Simulation summary

When HgS (P3221) is measured, the band gap is 2.0 eV. Calculations on mercury sulfide (#62) with HSE06+D3(BJ) yield a calculated electronic band gap of 2.5 eV.